DFT results

[DFT-HSE06] AgAlMg2S4 (space group Ama2): calculated bandgap energy = 2.5 eV
[HSE06+D3(BJ)] ordered Bi2Te1.5S1.5 (space group Pmn2_1), +1.5% shear strain between [010] and [100]: calculated bandgap energy = 1.2 eV; vs measured: unstrained Bi2Te1.5S1.5 (alloy, R-3m): band gap = 0.2 eV (ARPES at 10-80 K)
[HSE06+D3] ordered InSe0.5S0.5 (space group P6_3mc): calculated bandgap energy = 1.5 eV
[DFT-r2SCAN] FeGe4Y2 (space group Amm2): calculated bandgap energy = 0.0 eV
[DFT-HSE06] AuNa3Se2 (space group R-3c), on the lattice of Na3AuS2: calculated bandgap energy = 3.2 eV
[DFT-HSE06] Ag4As2Ca (space group R-3m): calculated bandgap energy = 0.0 eV
[HISS+SOC] F6HgPb2 (space group Immm), (001) facet, 12.2 Å film: calculated bandgap energy = 4.9 eV
[DFT-HSE06] BiFe0.25Al0.75O3 (space group R3c), random substitutional alloy: calculated bandgap energy = 3.6 eV
[DFT-HSE06] C9H16B9CoP2 (space group P-1): calculated bandgap energy = 2.9 eV
[DFT-HSE06] Br2Pb2Se (space group R-3m), -3.6% uniaxial strain along [1-100]: calculated bandgap energy = 2.0 eV
[DFT-HSE06] gamma-NOTa, +0.8% biaxial strain in the (100) plane: calculated bandgap energy = 3.3 eV; vs measured: unstrained NOTa (C2/m): optical gap = 2.15 eV (roughly, at an unstated temperature)
[DFT-HSE06] Fr2O5Pu (space group P4/mmm): calculated bandgap energy = 2.2 eV